When AlSCl [No. 156] (under uniaxial strain of +1.5% in the [11̄00] direction) is calculated with rVV10, the lowest Γ-point phonon frequency excluding acoustic modes (imaginary reported as negative) is 75.05 1/cm.

We ran HSE06 hybrid DFT on Bi₄O₅Br₂ [No. 4] and found that its theoretical minimum direct band gap is 3.75 eV, its theoretical energy gap including spin-orbit interaction is 3.29 eV and its theoretical minimum direct band gap with spin-orbit coupling is 3.35 eV. Measurements on Bi4O5Br2 (monoclinic, P21) find a band gap of 2.27 eV (powder, nanostructure, UV-Vis diffuse reflectance).

We ran r2SCAN meta-GGA on the (001) surface of Pd2SiSb [P21/m] and found that its surface energy γ is 0.52 J m⁻².

When La₂AgGaS₅ [No. 36] is calculated with r²SCAN shifted to the HSE06 gap, the na(589 nm) is 2.88, the refractive index n along [010] at λ = 589 nm is 2.88 and the refractive index at 589 nm for light polarized along c is 2.89.

When Rb₂CrPu₃O₁₂ [No. 12] is calculated with r²SCAN+U, the 4p orbital population per Rb atom (occupied states) is 6.0, the occupied Rb 4p band center relative to the valence band maximum is -9.92 eV, the 3d orbital population per Cr atom (occupied states) is 4.0, the occupied Cr 3d band center relative to the valence band maximum is -2.51 eV, the 6d orbital population per Pu atom (occupied states) is 1.6 and the occupied Pu 6d band center relative to the valence band maximum is -3.89 eV.

We ran r²SCAN + SOC on Sc₃TaCo₄ [No. 47] and found that its spin magnetization is 0.22 T.

We ran r2SCAN meta-GGA on ScZrP [P-62m] and found that its mean atoms-in-molecules (AIM) basin volume for Sc is 11.2 Å3, its mean atoms-in-molecules (AIM) basin volume for Zr is 19.1 Å3 and its mean atoms-in-molecules (AIM) basin volume for P is 24.4 Å3.

When TlTiVCl₆ [No. 15] is calculated with HSE06 hybrid DFT, the theoretical minimum direct band gap is 2.25 eV and the theoretical energy gap including spin-orbit interaction is 2.22 eV.

We ran r²SCAN+rVV10 on Pb₆LaO₇Cl [No. 12] and found that its compression modulus is 30 GPa.

We ran r²SCAN+rVV10 on the Pm3̄m KHgF₃ (100)/Fd3̄m Si (111) interface, fit 4 and found that its work of separation W_sep is 3.24 J m⁻², its shortest nearest-neighbor distance across the interface is 1.63 Å and its interface dipole is -0.366 eV.

We ran r2SCAN meta-GGA on Rh₆AuZn₅ [No. 71] and found that its worst-axis resistivity scaling figure of merit ρ0 × λ is 13.9 ×10⁻¹⁶ Ω m².

We ran HSE06 hybrid DFT on In₆PAs₅ [No. 115] and found that its theoretical band-gap energy is 0.53 eV.

When the 237Np Mössbauer spectrum of K₂CeNpTe₄ [No. 10] is calculated with r²SCAN+rVV10, the Np IS vs. NpAl₂ is 25 mm/s.

We ran r2SCAN meta-GGA on the PdSn₃/GaN (0001) interface and found that its γ_int is 1.33 J m⁻².

We ran r2SCAN meta-GGA on Pt3Zn [C2/m] and found that its 5d orbital population per Pt atom (occupied states) is 9.1, its band center ε_5d − EF of occupied Pt states is -3.36 eV, its 3d orbital population per Zn atom (occupied states) is 10 and its band center ε_3d − EF of occupied Zn states is -7.36 eV.

We ran PET-MAD-S 1.6 (machine-learned potential) on CaTaIr [P4/nmm] and found that its GH is 34.16 GPa, its aggregate Young's modulus Y (VRH) is 90.06 GPa, its C11 is 161.7 GPa, its C12 is 71.24 GPa, its C13 is 47.53 GPa and its C33 is 109.6 GPa.

When a Pnma ZrPtGe (001) contact on Fd3̄m Ge (111) is calculated with r²SCAN+rVV10 with HSE06 band edges (remark: this method failed a lab check: a barrier's change between two metals on one substrate), the n-type SBH is 0.31 eV and the p-type SBH is 0.36 eV.

We ran HSE06 + SOC on negative charge carriers (e⁻) in Y₂ZnTiO₆ [No. 14] and found that its peak thermoelectric power factor per relaxation time at room temperature is 5.1 ×10¹⁰ W/(m K² s), its peak thermoelectric power factor per relaxation time at 600 K is 11 ×10¹⁰ W/(m K² s) and its peak thermoelectric power factor per relaxation time at 900 K is 14 ×10¹⁰ W/(m K² s).

We ran r2SCAN meta-GGA on LaMgMnGe2 [I-4m2] (remark: metallic, and in good metals electrons carry most of the heat) and found that its ratio of bulk to shear moduli (K/G) is 1.34, its longitudinal acoustic velocity is 4.99 km s⁻¹, its transverse sound velocity is 3.05 km s⁻¹, its mean acoustic wave velocity is 3.37 km s⁻¹, its Debye characteristic temperature is 364 K and its minimum lattice thermal conductivity is 0.81 W m⁻¹ K⁻¹.

We ran r²SCAN0 on spinel CdCr₂S₄ and found that its formation enthalpy is -1.15 eV atom⁻¹.

When Zn₂BeO₃ [No. 44] is calculated with HSE06 hybrid DFT, the formation enthalpy is -1.91 eV atom⁻¹.

When BeZn₃Te₄ [No. 215] is calculated with r2SCAN meta-GGA, the static k value is 10.0.

We ran r²SCAN+rVV10 with HSE06 band edges on Fd3̄m MgAl₂O₄ (111) deposited on R3̄ CaPtF₆ (011̄2) and found that its valence band step from CaPtF₆ to MgAl₂O₄ is 0.946 eV and its conduction band step from CaPtF₆ to MgAl₂O₄ is 3.57 eV.

We ran r²SCAN+U on LiTi₂O₄ [No. 10] and found that its volume magnetization μ0M is 0.073 T and its spin polarization at the Fermi level is 38 %.

We ran DFT (PBEsol) on scheelite LuVO₄ ((110) biaxial strain, ε∥ = -3.6%, ε⊥ = 0) and found that its total energy per atom referenced to zero strain is 35.70 meV/atom and its mean in-plane stress (negative in compression) is -14.56 GPa.

We ran r²SCAN + SOC on Ag₂BeSiO₄ [No. 29] and found that its valence-band spin splitting is 0.00 meV and its conduction-band spin splitting is 0.00 meV.

When C₃H₅N₉ [No. 2] ((001) biaxial strain, ε∥ = +3%, ε⊥ = 0) is calculated with GW (G₀W₀@HSE06), the theoretical band-gap energy is 6.96 eV.

When the point defect O_F in cubic ScF₃ is calculated with r²SCAN with HSE06 band edges, the (2+/1+) defect level below the bottom of the conduction band is 7.87 eV, the (1+/0) defect level above the top of the valence band is 2.06 eV, the (1+/0) defect level below the bottom of the conduction band is 6.74 eV, the (0/1-) defect level above the top of the valence band is 4.15 eV and the (0/1-) defect level below the bottom of the conduction band is 4.65 eV.

We ran r2SCAN meta-GGA on Ba2CuF6 [I4/mmm] and found that its G is 28.2 GPa, its E is 74.2 GPa, its Poisson's ratio (μ) is 0.32, its mass density is 5.60 g/cc, its B is 67.1 GPa and its Ranganathan–Ostoja-Starzewski anisotropy index is 0.21.

When Sc6Si2SeS3 [C2/m] is calculated with r2SCAN meta-GGA, the elastic constant C44 is 83.0 GPa, the elastic constant C55 is 54.0 GPa, the elastic constant C66 is 52.1 GPa, the elastic constant C15 is 12.7 GPa, the elastic constant C25 is -8.2 GPa and the elastic constant C35 is -7.4 GPa.

We ran r²SCAN+rVV10 on Ca₂Au₂Bi [No. 127] and found that its reflectivity at 450 nm is 46 %, its reflectivity at 550 nm is 68 %, its reflectivity at 633 nm is 69 % and its reflectivity at 650 nm is 69 %.

When KTlGa₂Cl₈ [No. 148] is calculated with r²SCAN+rVV10, the Vzz(K) is 0.11 ×10²¹ V/m², the η of the EFG at K is 0.00, the magnitude of the K quadrupole coupling constant is 0.160 MHz, the highest zero-field quadrupole resonance frequency of the K nuclei is 0.080 MHz, the Vzz(Tl) is -6.57 ×10²¹ V/m² and the η of the EFG at Tl is 0.00.